Simulation summary

formula & space group & system & functional & mean atomic volume [Å^3/atom] & measured \\
\hline
Lu2OsIr3B4 & C2 & - & r²SCAN & 14 & - \\
lead thorium oxide (Pb$_2$Th$_5$O$_{12}$) & C2/m, No. 12 & - & r²SCAN & 16 & - \\
potassium tetrabromoplatinate(II) & P4/mmm, No. 123 & -1% (001) biaxial strain & LAK & 33 & - \\
NaCl-type praseodymium nitride & - & - & r²SCAN & 18 & volume 17.12 Å³/atom (diffraction) \\